We ran MACE-MPA-0 (machine-learned potential) on Ge2SeTe (No. 6) (remark: doubtful: it includes the strain energy of another functional's geometry) and found that its total energy with respect to the R3m configuration with 40% unlike-atom pairs is -6.690 meV/atom. We ran r²SCAN on LiHfNiGa (F-43m) and found that its theoretical energy band gap is 1.0 eV. When trinickel boride (No. 62) is calculated with r²SCAN, the electrical resistivity at 300 K is 17 uOhm cm. Experimentally, it has a resistivity of 21 μΩ cm (295 K). We ran HSE on the Mg-La-Ni-Pd compound Mg3La3NiPd2 (No. 189) (-1% biaxial strain in the (10-10) plane) and found that its atomic volume is 23 A^3/atom. We ran r²SCAN on the (01-12) face of bismuth gallium fluoride (BiGaF6) (No. 148) (outermost layer F, subsurface 2 F, from the bulk band edges) and found that its CBM depth below vacuum is 3.2 eV. When magnesium zinc oxide (MgZnO2) (No. 122) (at 300 K) is calculated with r²SCAN, the frequency at 50% cumulative lattice thermal conductivity for 100 nm grains is 99 cm^-1 and the frequency at 90% cumulative lattice thermal conductivity for 100 nm grains is 239 cm^-1. When rubidium barium indium arsenide (Rb2BaInAs2) (No. 26) is calculated with r2SCAN+rVV10, the atomic volume is 34 A^3/atom. We ran r2SCAN+rVV10 on C10H18N2O6 (No. 4) and found that its mean Bader atomic volume of carbon is 7.8 Å3, its mean Bader atomic volume of hydrogen is 4.6 Å3, its mean Bader atomic volume of oxygen is 17.2 Å3 and its mean Bader atomic volume of nitrogen is 13.1 Å3.